We ran a calculation of Ce³⁺'s light (PBEsol ΔSCF and a learned potential's force constants) on vaterite-type yttrium orthoborate (space group C2/c) and found that its width of each of Ce³⁺'s two emission bands at 300 K is 171 meV.